DFT results

## ScPdCuAl in F-43m
r²SCAN results
CIELAB lightness: 75
a*: 13
colour coordinate b*: 20
C* value in CIELAB color space: 24

## MgRuSi in #107
r²SCAN results
Ru–Si nearest-neighbor distance: 2.42 Å
Mg–Ru nearest-neighbor distance: 2.80 Å

## RbTlIrCl₆ in #149
r2SCAN+rVV10 results
m*_DOS (electrons): 14 m_e
300 K effective density of conduction-band states NC: 1.2e+21 cm^-3
separation between the lowest conduction band and the next one of the same spin: 1.78 eV
valence-band hole effective mass: 44 m_e
mh* (DOS): 19 m_e
effective density of states at the valence band edge at room temperature: 2.1e+21 cm^-3

## Cs₃Bi₂Br₉ in #164
revPBE results
volume: 47.0 Å^3/atom
experiment: volume 38.79 Å³/atom (diffraction)

## IrGaSi₆ in #166
r²SCAN results
incompressibility: 106 GPa

## ordered Mg₀.₂₅Cd₀.₂₅Zn₀.₅S in #111, (001) biaxial strain, ε∥ = +2%, ε⊥ = 0
PET-OMAD-S (machine-learned potential) results
remark: without LO-TO splitting
top zone-centre optical mode: 329 cm⁻¹

## Bi₂MnPd₃O₈ in #2
r2SCAN+U results
magnitude of the Mn quadrupole coupling constant: 16.7 MHz
max. NQR freq. (Mn): 4.90 MHz

## TlGdW₂O₈ in #15
r2SCAN+U, with HSE06's ε∞ results
frequency of the highest optical mode at the Γ point (LO–TO splitting included): 933 cm⁻¹

## Tl₂Pb₃HgCl₈ in #160
r2SCAN+rVV10 results
calculated bandgap energy: 2.58 eV

## BaO in #176
r2SCAN+rVV10 shifted to the HSE06 gap results
calculated onset–gap separation (E_onset − E_gap): 1.11 eV
photon energy at which the direct absorption coefficient reaches 10 μm⁻¹: 4.16 eV
α_direct at λ = 589 nm: 0.00 per μm
maximum theoretical PV efficiency for a 0.5-micrometer-thick absorber (direct absorption only): 1.1 %

## Rh4Cu in I4/m
r2SCAN+D3(BJ) results
formation energy from the elements: 0.04 eV per atom

## stephanite (Ag₅SbS₄)
PBE results
formation energy from the elements: -0.11 eV per atom

## La₅IrS₄ in #139
r2SCAN+rVV10 results
stiffness coefficient c11: 123 GPa
stiffness coefficient c12: 76.4 GPa
stiffness coefficient c13: 41.3 GPa
stiffness coefficient c33: 187 GPa
stiffness coefficient c44: 29.9 GPa
stiffness coefficient c66: 72.7 GPa

## a-SiO₂/a-HfO₂ interface with Ge–Th oxide interlayer (cation ratio 50:50)
r²SCAN results
remark: a learned potential made the glass
ΔVth: -0.215 V
added thickness: 3.00 Å
energy per cation relative to the crystalline oxide: 0.415 eV

## johachidolite (CaAlB₃O₇)
r²SCAN results
ion-clamped dielectric constant (r²SCAN): 3.00

## RuAgCo in #25
PBEsol+DMFT results
long-time d-shell moment in the paramagnet (maximum over sites): 1.790 μ_B
largest instantaneous d-electron local moment: 1.926 μ_B

## Ba4O3 in P-43m
r²SCAN results
lattice parameter a: 6.057 Å
theoretical density: 4.463 g/cm^3
mean nearest-neighbour distance: 2.568 Å

## V4MnRu in P4/mmm
r²SCAN results
reflectance (λ = 450 nm): 59 %
reflectance (λ = 550 nm): 60 %
reflectance (λ = 633 nm): 59 %
reflectance (λ = 650 nm): 59 %

## Ta₃O₇F in #65, mobile electrons
HSE06 + SOC results
S at carrier concentration 1e+18 cm⁻³ and T = 900 K: -670 μV K⁻¹
S at carrier concentration 1e+19 cm⁻³ and T = 900 K: -472 μV K⁻¹
S at carrier concentration 1e+20 cm⁻³ and T = 900 K: -277 μV K⁻¹
S at carrier concentration 1e+21 cm⁻³ and T = 900 K: -102 μV K⁻¹

## Y2Co2Ga in Cmmm
r²SCAN results
electric field gradient Vzz at Ga: -5.86 ×10²¹ V/m²
quadrupole asymmetry parameter for gallium: 0.41
magnitude of the Ga quadrupole coupling constant: 24.2 MHz
max. NQR freq. (Ga): 12.4 MHz

## Sc₂O₂S in #164
PBEsol results
remark: without LO-TO splitting
top zone-centre optical mode: 507 cm⁻¹

## LuCo2Ge2 in Fmmm
PBEsol results
D(E) averaged from about 0.4 eV below to about 0.4 eV above EF: 0.651 states/eV per atom
maximum phonon frequency at Γ (simulation cell): 332.9 cm⁻¹

## Ti₂Nb₆Rh in #12
r²SCAN results
electric field gradient Vzz at Ti: 1.58 ×10²¹ V/m²
quadrupole asymmetry parameter for titanium: 0.45
magnitude of the Ti quadrupole coupling constant: 9.42 MHz
max. NQR freq. (Ti): 1.98 MHz
electric field gradient Vzz at Rh: 4.82 ×10²¹ V/m²
quadrupole asymmetry parameter for rhodium: 0.88

## LiHfIrSn in #216
LDA results
lowest zone-center optical phonon frequency (negative if imaginary): 154.4 cm⁻¹